Computed values

1. Y2Rh5AgGe2 (P4/mbm): r2SCAN meta-GGA interband ε2 (3 eV) 11, interband ε2 (5 eV) 7.7
2. K2CdTe2 (Ibam): r2SCAN+rVV10 theoretical least direct gap 2.40 eV, theoretical band gap with spin-orbit coupling 2.11 eV
3. MoO2(OH)2·H2O (No. 7): r2SCAN+rVV10 mean electron mass 1.40 m_e
4. MgAg12In6 (No. 148): r2SCAN meta-GGA electrons per atom (filled shells, Ag 4d) 9.8, band centre from the Fermi level (filled shells, Ag 4d) -5.05 eV, electrons per atom (filled shells, In 5s) 1.4, band centre from the Fermi level (filled shells, In 5s) -5.61 eV, electrons per atom (filled shells, In 5p) 2.5, band centre from the Fermi level (filled shells, In 5p) -2.97 eV
5. TiSiC2 (No. 156): DFT (PBEsol) energy of formation -0.11 eV/atom
6. Cs3CaHg2Cl9 (P-3m1): r2SCAN+rVV10 electron mass (in the ab plane) 0.27 m_e, electron mass (along c) 0.42 m_e
7. non-crystalline La2O3, phosphorus replacing oxygen, mean over sites: HSE06 hybrid DFT (remark: this method failed its lab check; a learned potential made the glass) transition level above valence band (+1/0) 3.21 eV, transition level below conduction band (+1/0) 1.60 eV, transition level above valence band (0/-1) 2.27 eV, transition level below conduction band (0/-1) 2.54 eV, transition level above valence band (+1/-1) 2.74 eV, transition level below conduction band (+1/-1) 2.07 eV
8. RbAuI2Br (No. 12): r2SCAN+rVV10 nearest neighbours (Au–Br) 2.45 Å, nearest neighbours (Au–I) 2.68 Å, nearest neighbours (Rb–Br) 3.48 Å
9. CsNa(SH)2 (No. 87): r2SCAN meta-GGA hole mass (in the ab plane) 2.0 m_e, hole mass (along c) 12 m_e
10. KMgB4 (No. 191): r2SCAN meta-GGA density 2.53 g/cm³, energy above competing phases 262 meV/atom, cohesive energy 4.44 eV/atom, states at Fermi level 0.24 per eV per atom
11. GeSb4Se4 (No. 156): r2SCAN+D4 energy of formation -0.18 eV/atom
12. CuGaO2 (No. 33): HSEsol theoretical widest gap near the Fermi level 0.999 eV, theoretical gap between filled and empty levels 0.999 eV; vs observed: band gap 1.47 eV (powder, diffuse reflectance absorption edge)
13. SrGeRuO6 (P-31c): r2SCAN meta-GGA Curie Weiss temperature -50 K
14. W5Ag, (010) surface slab, about 14 Å thick ({100} on the underlying cubic axes), with Re for the outermost W: DFT (PBEsol) density of states within about 0.2 eV of the Fermi level 0.916 states/eV per atom
15. SnGeO3 (No. 160): r2SCAN meta-GGA density of states within about 0.4 eV of the Fermi level 0.186 states/eV per atom
16. Cr7Al2 (No. 164): DFT (PBEsol) lowest optical phonon at the zone centre (negative if imaginary) 162.2 cm⁻¹
17. ZrCoRuSn (No. 216): r2SCAN meta-GGA electrons per atom (filled shells, Zr 4d) 3.1, band centre from the Fermi level (filled shells, Zr 4d) -2.72 eV, electrons per atom (filled shells, Co 3d) 7.9, band centre from the Fermi level (filled shells, Co 3d) -2.20 eV, electrons per atom (filled shells, Ru 4d) 7.6, band centre from the Fermi level (filled shells, Ru 4d) -2.33 eV
18. NiPd4Cu (P4/mmm): r2SCAN meta-GGA states at the Fermi level per eV per atom of its element (Ni 3d) 0.95, states at the Fermi level per eV per atom of its element (Pd 4d) 0.57, states at the Fermi level per eV per atom of its element (Cu 3d) 0.24
19. NbGeAs (No. 107): DFT-LDA lowest optical phonon at the zone centre (negative if imaginary) 164.9 cm⁻¹
20. CaCuAs (No. 194): r2SCAN meta-GGA bulk over shear modulus 1.43, longitudinal sound speed 5.24 km/s, transverse sound speed 3.15 km/s, mean sound speed 3.49 km/s, Debye temperature 384 K, minimum lattice thermal conductivity 0.88 W/(m K)
21. WMoTe4 (No. 35): r2SCAN+rVV10 nearest neighbours (Mo–Te) 2.72 Å, nearest neighbours (W–Te) 2.72 Å
22. Zn2SnSiAs4 (No. 121): r2SCAN meta-GGA static permittivity 14.9
23. PtNi2Ga (I-4m2): DFT (PBEsol) elastic constant C12 183.0 GPa, elastic constant C13 195.8 GPa, elastic constant C33 274.9 GPa, elastic constant C44 90.87 GPa, largest spin moment on one atom 0.070 μB, Poisson's ratio (Hill average) 0.361
24. Zn2NF (No. 122): r2SCAN meta-GGA shear modulus 18.0 GPa, Young's modulus 50.7 GPa, Poisson ratio 0.41, density 5.16 g/cm³, hydrostatic bulk modulus 90.9 GPa, universal anisotropy index 22
25. ScIn3Ga2N6 (P3m1): DD-RSH-CAM theoretical band gap 1.99 eV
26. Ni2Pt (P-1): r2SCAN meta-GGA magnetisation 0.62 T, spin polarisation at Fermi level -75 %
27. Pt5AuZn4 (No. 123): r2SCAN meta-GGA mean interband ε2 from 800 to 2500 nm 21
28. ZnTiN2(102) slab (No. 122), top layer ZnTiN2, then ZnTiN2: r2SCAN meta-GGA surface energy 1.91 J/m2
29. alpha-quartz SiO2 (No. 154), complex formed by arsenic replacing silicon and zirconium replacing silicon: r2SCAN meta-GGA metastable transition level above valence band (+1/0) 3.31 eV
30. β-Tl2TeO3, antimony replacing tellurium: r2SCAN+rVV10 with HSE06 band edges (remark: further charges may be stable) transition level above valence band (+1/-1) 0.96 eV, transition level below conduction band (+1/-1) 2.13 eV
31. K2Cd2Si2O7 (C2221): PBE0 theoretical least direct gap 5.18 eV, theoretical band gap with spin-orbit coupling 5.04 eV, density 3.88 g/cm³, energy above competing phases -2 meV/atom
32. BaCu (No. 194): r2SCAN meta-GGA highest phonon energy 17 meV